DFT results

1. triclinic Cl6HgMo [P-1]: HSE06 theoretical band gap 1.72 eV
2. ferroelectric tin hexathiohypodiphosphate: r2SCAN+rVV10 theoretical band gap 2.13 eV
3. monoclinic C6H18N2O6P2 [P2_1/c]: r2SCAN+rVV10 theoretical band gap 6.24 eV
4. rhombohedral arsenic (As) [R-3m]: M06-HF theoretical band gap 5.84 eV; vs measured: As (Cmce): band gap = 0.29 eV (quoted from a scanning tunnelling study)